Simulation summary

At the PBEsol+DMFT level, TaVSi2P2 [P4mm, tetragonal] shows a linear specific heat coefficient γ of 4.032 mJ/(mol K²). At the PBEsol+DMFT level, orthorhombic RuB2 shows a linear specific heat coefficient γ of 1.473 mJ/(mol K²). In the lab, it shows a Sommerfeld coefficient of 1.65 mJ/(mol K²) (from 0.085 to 3 K, from the heat capacity, on a polycrystal).